Calculated properties

Er2Ni3B6 (Cmmm) by DFT (r2SCAN) -> unscreened plasma energy of free electrons 3.34 eV, least unscreened plasma energy over polarisations 2.79 eV, lowest plasmon 18.87 eV, plasmonic quality −ε1/ε2 at 633 nm 0.27, sunlight absorbed by an opaque piece 43 %, daylight through a 10 nm film 29 %
cubic MnTa₄Se₈ (F4̄3m, No. 216) by DFT (r2SCAN) -> mean electron mass 1.70 electron masses
tetragonal TiV₅Ir₂ (P4̄m2, No. 115) by DFT (r2SCAN) -> colour CIELAB (L*) 84, colour CIELAB (a*) 1, colour CIELAB (b*) 3, colour CIELAB (C*) 3
tetragonal VNi₁₄In (P4/mmm, No. 123) by DFT (r2SCAN) -> site moments (V) -0.89 μB
monoclinic Y₂ZnMnO₆ (P2₁/c, No. 14) by r2SCAN+U -> bulk modulus 189 GPa
La2O3 (R-3c), at 600 K by DFT (r2SCAN) -> cubic forces at classical thermal displacements percent of harmonic 22, four phonon percent of heat carrying phonons scattering 8, tunnelling percent of conductivity 18
thiospinel MnCr₂S₄ by DFT (r2SCAN) -> site moments (Cr) 2.79 μB, site moments (S) -0.06 μB [lab value: ordered moment 3 μB (for Cr, at 4.2 K, by neutron diffraction)]
triclinic CaNiP₂O₇ (P1̄, No. 2), evaluated at temperature T = 600 K by r2SCAN+U -> lattice thermal conductivity within one 100 nm grain (a) 1.4 W/(m K), lattice thermal conductivity within one 100 nm grain (b) 1.7 W/(m K), lattice thermal conductivity within one 100 nm grain (c) 1.4 W/(m K)